Computed values

Au$_{4}$InP$_{10}$ [R3m, no. 160], neutral phosphorus vacancy (site 3 of 4), supercell of 30 atoms | DFT (PBEsol) | density of states within about 0.4 eV of the Fermi level: 0.262 states/eV per atom
ordered Mg$_{0.5}$Hg$_{0.5}$SiP$_{2}$ [I$\bar{4}$, no. 82] | r²SCAN+SOC | valence split off energy: 0.11 eV | valence spin splitting: 0.00 meV | conduction spin splitting: 2 meV
CsLiUSe$_{3}$ [Cmcm, no. 63] | r²SCAN+rVV10 | sizes of spin moments (with spin-orbit coupling, U): 1.86 μB
SrHo$_{2}$CuO$_{5}$ [Pnma, no. 62] | r²SCAN shifted to the HSE06 gap | refractive index at 589 nm (along a): 2.05 | refractive index at 589 nm (along b): 2.03 | refractive index at 589 nm (along c): 1.94
ZnSiSb$_{2}$ [I$\bar{4}$2d, no. 122] | r²SCANh (remark: without LO-TO splitting) | top optical phonon: 349 cm-1
Cr2GeC MAX phase [P63/mmc] | r2SCAN meta-GGA (remark: With all its spins parallel, the crystal lies 52 meV per spin above this order in r2SCAN, which is far more than in the model. So its spins don't follow the model, and none of these values can be relied on) | Curie Weiss temperature: 1100 K
CrNi$_{2}$Pd [P4/mmm, no. 123] | r2SCAN meta-GGA | colour CIELAB (L*): 86 | colour CIELAB (a*): -1 | colour CIELAB (b*): 3 | colour CIELAB (C*): 3
ZnIn$_{2}$Se$_{2}$S$_{2}$ [P1, no. 1], aluminum substitutional on zinc, Δμ at the growth limit of lowest defect ΔH$_{f}$ | r²SCAN+rVV10 with HSE06 band edges | formation energy with Fermi level in mid gap: -0.03 eV
SrHgSn [P6$_{3}$mc, no. 186] | r2SCAN meta-GGA | net moment: 0.00 μB/atom
CaVF$_{6}$ [P$\bar{1}$, no. 2] | r²SCAN+U | elastic constant (C11): 23.4 GPa | elastic constant (C12): -12.5 GPa | elastic constant (C13): 10.1 GPa | elastic constant (C22): 23.7 GPa | elastic constant (C23): 9.3 GPa | elastic constant (C33): 43.8 GPa
LaTaAsO [P4/nmm, no. 129] | r2SCAN meta-GGA | quadrupole coupling size (Ta): 1159 MHz | highest NQR line (Ta): 248 MHz | field gradient Vzz (As): -2.26 ×10²¹ V/m² | field gradient's asymmetry (As): 0.00 | quadrupole coupling size (As): 17.0 MHz | highest NQR line (As): 8.50 MHz
SrMnCl$_{4}$ [P2/m, no. 10], parallel (FM) spin order | PBEsol+SOC | net moment: 0.83 μB/atom
Tutton's salt Rb$_{2}$Ni(SO$_{4}$)$_{2}$·6H$_{2}$O | r²SCAN+U | hole mass (along [10−1]): 4.5 m_e | hole mass (at 23° from [101]): 7.7 m_e
ordered CdS$_{0.5}$Te$_{0.5}$ [R3m, no. 160] | DFT (PBEsol) | volume: 29.3 Å³/atom
pyrite-type lead dioxide, uniaxial [111] strain of +3%, laterally clamped | r2SCAN meta-GGA | energy relative to the unstrained cell: 8.177 meV/atom | uniaxial stress, positive in tension: 6.984 GPa
LaPdSbO$_{6}$ [P312, no. 149], palladium-on-lanthanum antisite defect, Δμ from equilibrium with the host's decomposition products | r²SCAN with HSE06 band edges | formation energy with Fermi level at valence band top (charge -1): 4.34 eV | formation energy with Fermi level at valence band top (charge -2): 7.23 eV | formation energy with Fermi level at valence band top (charge -3): 10.42 eV
B2 NdHg(100) grown on cubic MnS(100) | r²SCAN+rVV10 (remark: this method failed a lab check: work of separation) | work of separation: 1.82 J/m²
Mg-Cu-Au compound MgCuAu6 [P4/mmm] | r2SCAN meta-GGA | shear modulus: 23.0 GPa | Young's modulus: 65.4 GPa | Poisson ratio: 0.42 | density: 15.8 g/cm³ | hydrostatic bulk modulus: 141 GPa | universal anisotropy index: 0.68
Hf2AlSi2 [P4/mbm] | r2SCAN meta-GGA | mean energy of a set of vacancies: 0.99 eV
ScRuSb [P$\bar{6}$2m, no. 189] | r2SCAN meta-GGA | nearest neighbours (Ru–Sb): 2.63 Å | nearest neighbours (Sc–Sb): 2.90 Å
Ba$_{3}$TiS$_{5}$ [I4/mcm, no. 140], p-type carriers | HSE06+SOC | Seebeck coefficient at 300 K (doping 1e+18 per cm³): 467 μV/K | Seebeck coefficient at 300 K (doping 1e+19 per cm³): 274 μV/K | Seebeck coefficient at 300 K (doping 1e+20 per cm³): 118 μV/K | Seebeck coefficient at 300 K (doping 1e+21 per cm³): 55 μV/K
SrMgSbF [P4/nmm, no. 129], carbon substitutional on antimony, Δμ at the growth limit of lowest defect ΔH$_{f}$ | r²SCAN with HSE06 band edges | formation energy with Fermi level in mid gap: 2.14 eV
Y$_{2}$RuGeSi [C2/m, no. 12] | r2SCAN meta-GGA | electrons per atom (filled shells, Ge 4p): 2.8 | band centre from the Fermi level (filled shells, Ge 4p): -3.36 eV | electrons per atom (filled shells, Si 3p): 3.0 | band centre from the Fermi level (filled shells, Si 3p): -2.74 eV
amorphous Si62Mg38 oxynitride with 55% N | r²SCAN+rVV10 (remark: a learned potential made the glass) | Cahill-Pohl minimum thermal conductivity at 300 K: 1.4 W/(m K) | Cahill-Pohl minimum thermal conductivity at high temperature: 1.9 W/(m K) | longitudinal speed of sound: 8.14 km/s | transverse speed of sound: 4.65 km/s
I41/amd Sn(110) on I4/mcm CuAl2(110) | r²SCAN+rVV10 | work of separation: 1.67 J/m² | shortest distance across: 2.61 Å | contact potential: 0.0576 eV
K$_{2}$Te (potassium telluride) [Fm$\bar{3}$m, no. 225], nitrogen substitutional on tellurium, Δμ at the growth limit of lowest defect ΔH$_{f}$ | r²SCAN+rVV10 with HSE06 band edges | formation energy with Fermi level at valence band top (charge +2): 1.49 eV | formation energy with Fermi level at valence band top (charge +1): 2.43 eV | formation energy with Fermi level at valence band top (charge 0): 3.11 eV | formation energy with Fermi level at valence band top (charge -1): 5.92 eV
ZrTa$_{2}$N$_{4}$ [Cmcm, no. 63] | r2SCAN meta-GGA | permittivity at 633 nm (ε1): 1.1 | permittivity at 633 nm (ε2): 7.1
AgAlS$_{2}$ (silver aluminium sulfide) [P3m1, no. 156], uniaxial strain ε = -1% along [11$\bar{2}$0] | HSE06 hybrid DFT | calculated band gap: 2.84 eV; vs experiment: unstrained AgAlS2 (chalcopyrite, I-42d): band gap = 3.13 eV
TaV3Ru4 [R-3m] | r2SCAN meta-GGA | colour CIELAB (L*): 81 | colour CIELAB (a*): 0.00 | colour CIELAB (b*): -2 | colour CIELAB (C*): 2
MnFe$_{2}$Br$_{8}$ [C2/m, no. 12] | r²SCAN+U+rVV10 | volume: 30.2 Å³/atom
6H-SiC [P63mc], at 5 GPa | r2SCAN meta-GGA (remark: without LO-TO splitting) | top optical phonon: 975 cm-1; vs experiment: SiC (3-layer polytype, F-43m) at ambient pressure: highest zone-centre phonon = 795 cm⁻¹ (Raman)
RbYb(SO$_{4}$)$_{2}$ [P2/c, no. 13] | r2SCAN meta-GGA | calculated least direct gap: 0.83 eV | calculated band gap with spin-orbit coupling: 0.75 eV